Crystal & Symmetry & Method & Average volume per atom [Å^3/atom] & experiment \\
\hline
NaYO2 & I41/amd & PBEsol & 13.4 & NaYO2 (C2/c): volume = 13.62 Å³/atom (diffraction) \\